[r2SCAN, harmonic, at constant volume] Li2NiSi (#216): harmonic heat capacity at 298 K by r2SCAN = 81.2 J/(mol K)
[r2SCAN, harmonic] Sc2PtZn (#225): high-to-low edge ratio of the lowest-lying vibrational band gap at the r2SCAN level (1 if no gap opens) = 1.08, zero-point energy (r2SCAN) = 27.2 meV/atom, lattice vibrational entropy (r2SCAN, T = 298 K) = 153.6 J/(mol K)
[r²SCAN] Co3Ga2 (P4/mmm): hull distance = 19 meV/atom, cohesive energy of the solid = 4.10 eV/atom, DOS at EF = 0.51 per eV per atom, Sommerfeld parameter γ from the bare DOS at EF = 6.05 mJ/(mol K²), density = 9.06 g/cm3
[r²SCAN] DyNi2Si2 (#139): hull distance = 0.0 meV/atom, DOS at EF = 0.60 per eV per atom, Sommerfeld parameter γ from the bare DOS at EF = 7.10 mJ/(mol K²), density = 7.59 g/cm3
[PBEsol+DMFT] AgCo4 (#87), under biaxial strain of -3% in the (001) plane: electronic specific heat coefficient Cel/T = 100.60 mJ/(mol K²)
[r²SCAN] Er5Au2Bi (I4/mcm) (remark: 4f levels left out): hull distance = 12 meV/atom, DOS at EF = 0.78 per eV per atom, Sommerfeld parameter γ from the bare DOS at EF = 14.80 mJ/(mol K²), density = 11.5 g/cm3, formation energy with SOC = -0.814 eV/atom
[r²SCAN] Hf2TaFe (#123): hull distance = 119 meV/atom, cohesive energy of the solid = 6.32 eV/atom, DOS at EF = 0.75 per eV per atom, Sommerfeld parameter γ from the bare DOS at EF = 7.08 mJ/(mol K²), density = 13.83 g/cm3, formation energy with SOC = 0.010 eV/atom
[r2SCAN+rVV10] ordered CdTe0.5Se0.5 (#115): heat capacity at constant volume (50 K) = 24.4 J/(mol K), heat capacity at constant volume (100 K) = 39.2 J/(mol K), heat capacity at constant volume (200 K) = 46.8 J/(mol K), heat capacity at constant volume (298 K) = 48.4 J/(mol K), heat capacity at constant volume (600 K) = 49.6 J/(mol K), heat capacity at constant volume (1000 K) = 49.8 J/(mol K)
[r²SCAN] Gd4GeO8 (#62): vibrational entropy at 50 K = 25 J/(mol K), vibrational entropy at 100 K = 82 J/(mol K), vibrational entropy at 200 K = 196 J/(mol K), vibrational entropy at 298 K = 290 J/(mol K), vibrational entropy at 600 K = 489 J/(mol K), vibrational entropy at 1000 K = 649 J/(mol K)
[r2SCAN+rVV10] CdGeBi2 (#122): hull distance = 167 meV/atom, cohesive energy of the solid = 2.45 eV/atom, DOS at EF = 0.07 per eV per atom, Sommerfeld parameter γ from the bare DOS at EF = 0.60 mJ/(mol K²), density = 7.32 g/cm3, formation energy with SOC = 0.173 eV/atom
[r²SCAN] Hf3Rh2Al3 (#189): hull distance = 106 meV/atom, cohesive energy of the solid = 5.79 eV/atom, DOS at EF = 0.40 per eV per atom, Sommerfeld parameter γ from the bare DOS at EF = 7.52 mJ/(mol K²), density = 9.51 g/cm3, formation energy with SOC = -0.701 eV/atom
[r²SCAN] NaAu3Ge (#205): hull distance = 0.0 meV/atom, cohesive energy of the solid = 3.30 eV/atom, DOS at EF = 0.11 per eV per atom, Sommerfeld parameter γ from the bare DOS at EF = 1.25 mJ/(mol K²), density = 12.14 g/cm3, formation energy with SOC = -0.249 eV/atom
[PBEsol+DMFT] Ta2VCN2 (#40): electronic specific heat coefficient Cel/T = 4.314 mJ/(mol K²)
[r²SCAN] Hf5Mn4Ag (P4/mmm): hull distance = 126 meV/atom, cohesive energy of the solid = 4.78 eV/atom, DOS at EF = 0.71 per eV per atom, Sommerfeld parameter γ from the bare DOS at EF = 16.7 mJ/(mol K²), density = 11.65 g/cm3, formation energy with SOC = -0.030 eV/atom
[r²SCAN] Cd2OSe (#36): hull distance = 109 meV/atom, cohesive energy of the solid = 2.78 eV/atom, DOS at EF = 0.007 per eV per atom, Sommerfeld parameter γ from the bare DOS at EF = 0.068 mJ/(mol K²), density = 6.53 g/cm3
[r²SCAN] Cu3Al with 9/18 of the Cu sublattice occupied by Pt (remark: it fails the test of stability): relative formation volume ΔVf/V_elements = -4.17 %, enthalpy of formation = -0.633 eV/atom, formation energy relative to competing phases = 0.0011 eV/atom
[PBEsol+DMFT] CoNiV4Se8 (#2): electronic specific heat coefficient Cel/T = 62.16 mJ/(mol K²)
[r²SCAN] Pd2Al with 2/8 of the Al sublattice occupied by Sn: relative formation volume ΔVf/V_elements = -7.72 %, enthalpy of formation = -0.767 eV/atom, formation energy relative to competing phases = 0.0064 eV/atom
[Eliashberg theory (on r2SCAN's linear response, with PBEsol's spin-orbit correction)] beta-WB (#63): γ (r2SCAN, with SOC correction if any) = 3.13 mJ/(mol K²), anisotropic Eliashberg Tc (r2SCAN, with any spin-orbit correction) = 6.7 K, λep = 0.69, isotropic Migdal–Eliashberg critical temperature = 6.3 K, superconducting gap variation across the Fermi surface (r2SCAN, SOC-corrected where applicable) = 47 %, r2SCAN London penetration depth λL in the clean limit, including any SOC correction = 36 nm [expt.: superconducting temperature 2.8 K (by magnetic measurements); WB (I41/amd): Sommerfeld coefficient 2.12 mJ/(mol K²)]
[PBEsol+DMFT] TiMoCo3Pt3 (#115): electronic specific heat coefficient Cel/T = 56.688 mJ/(mol K²)
[r²SCAN] BiZr4N2S (#187): hull distance = 118 meV/atom, cohesive energy of the solid = 6.14 eV/atom, DOS at EF = 0.44 per eV per atom, Sommerfeld parameter γ from the bare DOS at EF = 8.32 mJ/(mol K²), density = 7.95 g/cm3, formation energy with SOC = -1.435 eV/atom
[r2SCAN+rVV10] Ba2In3Bi4 (#64): hull distance = 24 meV/atom, cohesive energy of the solid = 3.07 eV/atom, DOS at EF = 0.43 per eV per atom, Sommerfeld parameter γ from the bare DOS at EF = 9.18 mJ/(mol K²), density = 8.06 g/cm3, formation energy with SOC = -0.558 eV/atom
[PBEsol+DMFT] Hf2CoN2(001) (#139), 11.6-Å-thick slab: electronic specific heat coefficient Cel/T = 7.980 mJ/(mol K²)
[PET-OMAD-S (machine-learned potential)] ZrSnTe (P4/nmm): S_298.15 = 114.21 J/(mol K)